First-principles data

| Formula | Space group | Case | Method | Remark | Result | observed |
|---|---|---|---|---|---|---|
| CsClF6 | R-3m | (11-20) surface plane, slab thickness = 5.7 Å | hybrid DFT (HSE06) | - | computed Eg (direct) 4.591 eV | - |
| ZnS (zinc sulphide) | P3m1 | +2% biaxial strain parallel to (10-10), zero out-of-plane strain | EV93 | - | computed Eg (direct) 2.547 eV | unstrained ZnS (zincblende, F-43m): band gap 3.7 eV (300 K) |
| SiSe2 | C2221 | - | evGW0@r²SCAN | - | computed Eg (direct) 3.458 eV | - |
| AlBN2 | P-4m2 | pressure: 2.5 GPa | DFT-PBEsol | - | computed Eg (direct) 2.927 eV | - |
| Al3BP3As | Pmm2 | +1% biaxial strain in the (001) plane, other dimensions held | DFT (r2SCAN) | - | computed Eg (direct) 1.119 eV | - |
| C6H2Br4 | P21/c | - | HSE06+D3(BJ) | - | computed Eg (direct) 4.468 eV | - |
| ordered In0.75Ga0.25Sb | I-42m | +2% [110] uniaxial strain | hybrid DFT (HSE06) | - | computed Eg (direct) 0.211 eV | - |
| CaGa2O4 (calcium gallate) | Cmcm | using the CaIn2O4 cell parameters | hybrid DFT (HSE06) | - | computed Eg (direct) 2.850 eV | - |
| pyroxene-type BiGaO3 | - | - | EV93 | - | computed Eg (direct) 2.458 eV | - |
| TiS2O6 | P-3m1 | using the ZrS2O6 cell parameters | DFT (LDA) | - | computed Eg (direct) 1.799 eV | - |
| In3PAs2 | I-4m2 | (100) surface plane, slab thickness = 6.4 Å | hybrid DFT (HSE06) | - | computed Eg (direct) 1.593 eV | bulk In3PAs2 (alloy, F-43m): band gap 0.7 eV (0 K, transmission edge and photoluminescence) |
| C5H5ClIN | P2_1/m | -2.25% [001] uniaxial strain | r²SCANh | - | computed Eg (direct) 3.046 eV | - |
| SrCu6F8 | R-3 | under biaxial strain of +0.75% in the (0001) plane | evGW0@r²SCAN | - | computed Eg (direct) 1.977 eV | - |
| Rb2HOBr | P21/m | +1% uniaxial strain along [001], other dimensions held | revTPSS | - | computed Eg (direct) 3.865 eV | - |
| cubic double perovskite strontium aluminum tantalate | - | - | hybrid DFT (HSE06) | - | computed Eg (direct) 4.796 eV; median ħω of optical transitions 10.63 eV | - |
| Ga2Se3 (gallium(III) selenide) | Imm2 | using the Ga2S3 cell parameters | B3PW91 | - | computed Eg (direct) 2.245 eV | unstrained Ga2Se3 (α, sphalerite, F-43m): smallest direct gap 2.1 eV |
| AgAuN4Te2 | P-1 | -0.75% [010] uniaxial strain | HISS | - | computed Eg (direct) 1.238 eV | - |
| CdZrSi2O7 | C2 | uniaxial strain ∥ [100]: -4.5%, transverse dimensions constant | DFT (r2SCAN) | - | computed Eg (direct) 4.634 eV | - |
| FeS (iron(II) sulfide) | P6_3/mmc | - | hybrid DFT (HSE06) | doubtful | computed Eg (direct) 1.057 eV | FeS (P-62c): band gap 0.1 eV (p-type) |
| YInO3 | Pnma | +1.5% biaxial strain in the (001) plane | DSH+SOC | - | computed Eg (direct) 5.265 eV | - |
| K2Na2SnO4 | C2/m | using the K2Na2PbO4 cell parameters | r²SCAN50 | - | computed Eg (direct) 5.729 eV | - |
| beta-indium monoselenide | - | +2% [0001] uniaxial strain | GW (G0W0@HSE06) | - | computed Eg (direct) 1.722 eV | unstrained InSe (P63/mmc): band gap 1.34 eV (12 K, photoluminescence) |
| Cd3Sn2Se3TeS | Cm | on the lattice of Cd3Zn2Se3TeS | hybrid DFT (HSE06) | doubtful: a control may not isolate what it is meant to, or may not be quite as described | computed Eg (direct) 1.707 eV | - |
| C8H26Al2N4 | P-1 | at 1.5 GPa | HSE06+D3 | - | computed Eg (direct) 5.212 eV | - |